r2SCAN + SOC predicts that electrons in orthorhombic Zr6O11 [Pmm2, no. 25] (remark: The undoped crystal's own electrons and holes change the coefficient by 10 μV/K or more up to 10¹⁸ per cm³ at 600 K and up to 10¹⁹ at 900 K, and the second set's often at heavier doping and lower temperature too. Those values hang on the gap, and on giving electrons and holes the same relaxation time. r2SCAN usually makes a gap too narrow. HSE06 gives these bands a gap of 1.15 eV) has a thermopower at 600 K for a doping level of 1e+18 cm⁻³ of -504 μV/K, a thermopower at 600 K for a doping level of 1e+19 cm⁻³ of -461 μV/K, a thermopower at 600 K for a doping level of 1e+20 cm⁻³ of -266 μV/K and a thermopower at 600 K for a doping level of 1e+21 cm⁻³ of -80 μV/K.
r²SCAN gives cubic CdCuSi [F-43m, no. 216] a V/N of 17.6 Å^3/atom.
r²SCAN gives tetragonal PdAu6Ga [I4/mmm, no. 139] an elastic stiffness C11 of 177 GPa, an elastic stiffness C12 of 154 GPa, an elastic stiffness C13 of 132 GPa, an elastic stiffness C33 of 163 GPa, an elastic stiffness C44 of 30.0 GPa and an elastic stiffness C66 of 53.4 GPa.
r²SCAN gives orthorhombic Y2Ru2In [Immm, no. 71] a maximum ρλ over the transport axes of 19.9 ×10⁻¹⁶ Ω m².
r2SCAN+rVV10 shifted to the HSE06 gap gives orthorhombic C11H10Cl2N4OZn [Fdd2, no. 43] a lowest photon energy with direct absorption coefficient α_dir ≥ 1 μm⁻¹ of 4.46 eV, a computed absorption onset relative to the band gap of 0.00 eV, a lowest photon energy with direct absorption coefficient α_dir ≥ 10 μm⁻¹ of 4.53 eV, an α_dir(589 nm) of 0.00 per μm and a η_max of an ideal 0.5 μm thick solar cell (direct transitions only) of 0.0 %.
r2SCAN + SOC predicts that orthorhombic YPS [Pnma, no. 62] (remark: The undoped crystal's own electrons and holes change the coefficient by 10 μV/K or more up to 10¹⁹ per cm³ at 600 K and up to 10²⁰ at 900 K, and the second set's often at heavier doping and lower temperature too. Those values, of which some even have their sign reversed, hang on the gap, and on giving electrons and holes the same relaxation time. r2SCAN usually makes a gap too narrow. HSE06 gives these bands a gap of 0.89 eV) has a c-axis Seebeck coefficient α_c (undoped, T = 300 K) of 1003 μV/K, a c-axis Seebeck coefficient α_c (undoped, T = 600 K) of 587 μV/K and a c-axis Seebeck coefficient α_c (undoped, T = 900 K) of 345 μV/K.
r2SCAN+rVV10 gives cubic InN [Pm-3n, no. 223] a formation energy of 0.02 eV/atom. As measured, InN (P63mc) has a formation enthalpy of -4.8 kcal/mol (298 K).
PBEsol gives cubic Li6Pd2H7 [Fm-3m, no. 225] a mass per unit volume of 3.55 g cm⁻³, an energy above the convex hull of competing phases of 45 meV atom⁻¹ and a total DOS at the Fermi energy of 0.10 per eV per atom.
r2SCAN+rVV10 predicts that P4/nmm ThOTe(001) on I-42m Ag2BaGeS4(001) has a work of separation per unit area of 0.28 J/m², a minimum interfacial distance of 3.13 Å and a dipole potential step across the interface of -0.15 eV.
r2SCAN+rVV10 predicts that orthorhombic Ba2SnS4 [Ama2, no. 40] has a V/N of 29.9 Å^3/atom. As measured, Ba2SnS4 (Pna21) has a volume of 29.54 Å³/atom (diffraction).
r²SCAN gives orthorhombic Nb2FeSi2 [Immm, no. 71] a shear modulus of 112 GPa, a modulus of elasticity in tension of 284 GPa, a Poisson ratio of 0.26, a mass per unit volume of 6.90 g cm⁻³, a hydrostatic bulk modulus of 198 GPa and a universal elastic anisotropy (A_U) of 0.46.
HSE06 predicts that a pair made of silicon-site arsenic and interstitial hydrogen (As_Si–H_i) in zinc-blende SiGe (compositionally ordered alloy) (remark: As_Si–H_i can rearrange into a lower defect) has an E_bind for As_Si^{+} + H_i^{+} ⇌ (As_Si-H_i)^{2+} (positive means attraction) of -0.36 eV.
HSE06+BSE predicts that orthorhombic MgHfTiO5 [Cmc21, no. 36] ((001)-plane biaxial strain: +0.8%) has an electron–hole binding energy of the lowest direct excitonic state of 1.088 eV, an E_X (lowest bright state) of 3.888 eV and a refractive index at 589 nm including excitonic effects of 2.124.
r2SCAN + SOC gives electrons in triclinic Ge7Si25 [P1, no. 1] (remark: The undoped crystal's own electrons and holes change the coefficient by 10 μV/K or more up to 10¹⁹ per cm³ at 900 K, and the second set's often at heavier doping and lower temperature too. Those values hang on the gap, and on giving electrons and holes the same relaxation time. r2SCAN usually makes a gap too narrow. HSE06 gives these bands a gap of 1.04 eV) a thermopower at 900 K for a doping level of 1e+18 cm⁻³ of -187 μV/K, a thermopower at 900 K for a doping level of 1e+19 cm⁻³ of -432 μV/K, a thermopower at 900 K for a doping level of 1e+20 cm⁻³ of -262 μV/K and a thermopower at 900 K for a doping level of 1e+21 cm⁻³ of -99 μV/K.
r²SCAN predicts that tetragonal LaCu2GaGe [P4/nmm, no. 129] has a La 5d PDOS per atom integrated over occupied states of 2.3, a mean energy of the filled lanthanum 5d states measured from the Fermi level of -2.46 eV, a La 4f PDOS per atom integrated over occupied states of 0.2, a mean energy of the filled lanthanum 4f states measured from the Fermi level of -1.84 eV, a Cu 3d PDOS per atom integrated over occupied states of 9.7 and a mean energy of the filled copper 3d states measured from the Fermi level of -3.33 eV.
r²SCAN predicts that amorphous Mo47N33Ti20 (remark: a learned potential made the glass; this method failed its lab check) has a thermal conductivity κ at 600 K of 8.55 W/mK.